composition & method & volume of the unit cell \\
\hline
TiRhSn (MgAgAs type, F-43m, 12 atoms per cell) & experiment & 228.1 Å³, or 19.01 Å³ per atom \\
Bi12GeO20 (I23, Z = 2, single crystal) & experiment & 1043 Å³, or 15.80 Å³ per atom \\
FeH6C6S2BrNO3 (P21/c, Z = 4, 150 K, diffraction) & experiment & 1140 Å³, or 14.25 Å³ per atom \\
CaCO3 (trigonal, R-3c, hexagonal axes, Z = 6) & experiment & 366.6 Å³, or 12.22 Å³ per atom \\
CeRhSi (P213, 12 atoms per cell) & experiment & 241.9 Å³, or 20.16 Å³ per atom \\
C5H4O2 (P-1, Z = 4, 173 K, diffraction) & experiment & 454.8 Å³, or 10.34 Å³ per atom \\
Mn2VGa (Fm-3m, 16 atoms per cell, polycrystal, 295 K, neutron diffraction) & experiment & 204.9 Å³, or 12.80 Å³ per atom \\
BaSiPt (P213, 12 atoms per cell) & experiment & 291.8 Å³, or 24.32 Å³ per atom \\
HgNd (CsCl type, Pm-3m, Z = 1, 298 K) & experiment & 54.01 Å³, or 27.01 Å³ per atom \\
K2Cr2AsHO10 (P32, 48 atoms per cell, 294 K, diffraction) & experiment & 749.8 Å³, or 15.62 Å³ per atom \\
MgCr2O4 (spinel, Fd-3m, Z = 8, single crystal) & experiment & 579.1 Å³, or 10.34 Å³ per atom \\
MgPdSb (F-43m, Z = 4, polycrystal, powder XRD) & experiment & 248.2 Å³, or 20.68 Å³ per atom \\
Rb3AuO (Pm-3m, Z = 1, X-ray diffraction) & experiment & 166.5 Å³, or 33.29 Å³ per atom \\
CoO (Fm-3m, 8 atoms per cell, 298 K) & experiment & 77.31 Å³, or 9.66 Å³ per atom \\
SnTa3 (A15, Pm-3n, Z = 2, high state of order) & experiment & 147.2 Å³, or 18.40 Å³ per atom \\
YbRh2 (MgCu2 type (C15), Fd-3m, Z = 8) & experiment & 410.5 Å³, or 17.10 Å³ per atom \\
CrH9Br3N3 (P-1, 32 atoms per cell, 293 K, diffraction) & experiment & 401.4 Å³, or 12.55 Å³ per atom \\
Se (gray (hexagonal), P3121, 3 atoms per cell) & experiment & 81.49 Å³, or 27.16 Å³ per atom \\
Ba4Eu4Zn3PtO15 (P63mc, Z = 2, diffraction) & experiment & 797.2 Å³, or 14.76 Å³ per atom \\
Sr3Fe2O7 (n = 2 Ruddlesden-Popper, I4/mmm, 24 atoms per cell, ceramic, 1173 K, oxygen-deficient (7-delta), in N2, X-ray powder diffraction) & experiment & 315.5 Å³, or 13.15 Å³ per atom \\
CaTe (cubic, Fm-3m, 8 atoms per cell) & experiment & 257 Å³, or 32.13 Å³ per atom \\
HfC (fcc, Fm-3m, 8 atoms per cell, pyrolytic deposit) & experiment & 99.25 Å³, or 12.41 Å³ per atom \\
CaGaSiH (P3m1, 4 atoms per cell, diffraction) & experiment & 69.04 Å³, or 17.26 Å³ per atom \\
Lu3Fe5O12 (garnet, Ia-3d, Z = 8, X-ray diffraction) & experiment & 1856 Å³, or 11.60 Å³ per atom \\
B2S3 (P21/c, Z = 8, diffraction) & experiment & 801.6 Å³, or 20.04 Å³ per atom \\
ZnP2H14C2N6O6 (Fdd2, Z = 8, 298 K, diffraction) & experiment & 2530 Å³, or 10.20 Å³ per atom \\
LaAlO3 (E2_1 (perovskite type), Pm-3m, Z = 1, listed as cubic, diffraction) & experiment & 54.44 Å³, or 10.89 Å³ per atom \\
LuH9C4N2O8 (Pca21, 96 atoms per cell, 290 K, diffraction) & experiment & 890.5 Å³, or 9.28 Å³ per atom \\
La2NiO4 (K2MgF4 type, I4/mmm, Z = 2) & experiment & 188 Å³, or 13.43 Å³ per atom \\
MgAl2O4 (spinel, Fd-3m, Z = 8, 299 K, synthetic) & experiment & 528.1 Å³, or 9.43 Å³ per atom \\
PH4Br (tetragonal, P4/nmm, 12 atoms per cell) & experiment & 159.8 Å³, or 13.32 Å³ per atom \\
CuBe (B2 (CsCl type), Pm-3m, Z = 1) & experiment & 19.47 Å³, or 9.73 Å³ per atom \\